* Ca2LaScSe4 [P2/m]: r2SCAN+rVV10 Im ε_inter at ħω = 3 eV 0.59, Im ε_inter at ħω = 5 eV 6.9
* AuSrSbTe3 [No. 11]: r2SCAN+rVV10 electron DOS effective mass 0.59 m₀, Nc at 300 K 1.1e+19 cm^-3, energy separation to the next conduction band 0.26 eV, effective mass (holes) 0.72 m₀, mh* (DOS) 2.1 m₀, VB effective density of states at 300 K 7.5e+19 cm^-3
* Ga2AlAgBa [No. 44]: r2SCAN formation energy from the elements -0.38 eV atom⁻¹
* La2AlN3 [C2/c], holes: r2SCAN + SOC Seebeck coefficient at 900 K and a carrier concentration of 1e+18 cm⁻³ 793 uV/K, Seebeck coefficient at 900 K and a carrier concentration of 1e+19 cm⁻³ 594 uV/K, Seebeck coefficient at 900 K and a carrier concentration of 1e+20 cm⁻³ 397 uV/K, Seebeck coefficient at 900 K and a carrier concentration of 1e+21 cm⁻³ 207 uV/K
* Ca3Pt2Ge4 [C2/m]: r2SCAN L* value 74, CIE a* 5, CIELAB yellow-blue coordinate b* 2, C* value in CIELAB color space 6
* AlGaMg2O5 [No. 46]: r2SCAN volume 9.9 Å³ per atom
* hexagonal WO3 [P6/mmm], +1% biaxial strain in the (11-20) plane: r2SCAN (remark: doubtful) hole effective mass (harmonic mean over directions) 1.851 m₀
* Ga3Sc2 [No. 71], (100) biaxial strain, ε = +1%: r2SCAN longest Ga bond length in the first coordination shell 2.538 Å, strain perpendicular to the (100) plane -0.665 %
* CdCu2SiSSe3 [No. 8], ε_[100] = -0.8%, uniaxial: r2SCAN minimum optical phonon frequency ω_min at the Γ point (imaginary modes negative) 49.48 cm-1
* EuPSe3 [No. 14]: r2SCAN+rVV10 magnetic moment 1.40 Bohr magnetons per atom
* VPtGe [P21/m], +3% biaxial strain in the (100) plane: PBEsol (remark: without LO-TO splitting) highest phonon wavenumber at q = 0 (without LO–TO splitting) 288 cm-1
* C30H26F8N4O2 [No. 2]: r2SCAN+rVV10 volume 9.1 Å³ per atom
* W3NbTa4 [No. 47]: r2SCAN unscreened Drude plasma frequency ħω_p 7.09 eV, minimum unscreened ħω_p over polarizations 6.33 eV, lowest plasmon energy ħω_pl 23.60 eV, quasi-static Q_LSPR (−ε1/ε2) at 633 nm 0.19, solar-weighted absorptance of an optically thick sample 35 %, daylight transmission at 10 nm thickness 28 %
* NbTaSi4 [No. 12]: r2SCAN smallest silicon–silicon separation d_min 2.67 Å, minimum niobium–silicon bond distance d_min 2.69 Å, minimum tantalum–silicon bond distance d_min 2.69 Å
* Ir4Ge5 [P-4c2], (100) surface, ending in half a plane of Ge over Ge and Ge, from the bulk band edges: HSE06 surface electron affinity χ 4.18 eV
* L12 Pt3Cr, (110) biaxial strain, ε = +1.5%: r2SCAN average DOS within approximately ±0.2 eV of the Fermi level 1.195 states/eV per atom, average Fermi velocity 3.364 10⁵ m/s, spin polarization near EF 51.02 %, largest on-site spin moment 2.955 μ_B; vs experiment: unstrained Pt3Cr (Pm-3m): ordered moment 2.88 μB (for Cr, polarized neutron diffraction)
* BiGaTeO6 [P312], Ga on Te's site: r2SCAN with HSE06 band edges (2-/3-) charge transition level above the VBM 0.70 eV, (2-/3-) charge transition level below the CBM 2.88 eV
* PrRbTe4 [No. 125]: r2SCAN+rVV10 shifted to the HSE06 gap RI at 589 nm (polarization ⊥ c) 4.62, index of refraction along c at a wavelength of 589 nm 2.75
* SrGa2O(BO3)2 [R-3c]: r2SCAN crystal density 3.41 g/cm^3, E_compound − E_competing phases 45 meV per atom, E_coh per atom 5.84 eV atom⁻¹
* Ga9Co3Yb2 [No. 63]: r2SCAN Fermi-level density of states g(EF) in the presence of SOC 1.08 per eV per atom
* OsMoTa2 [No. 225]: LDA average DOS within approximately ±0.4 eV of the Fermi level 0.337 states/eV per atom
* Os2Si3 [No. 60], substitutional B impurity at the Si site, 8d site (0.18, 0.06, 0.59), growth conditions most favorable to the defect: r2SCAN with HSE06 band edges formation energy with the Fermi level at midgap 1.21 eV
* Rb7TlGe8Te12 [R3], no spin: r2SCAN+rVV10 calculated Eg 1.76 eV
* TaBiSrO6 [No. 163]: r2SCAN energy separation between the two highest valence bands 0.00 eV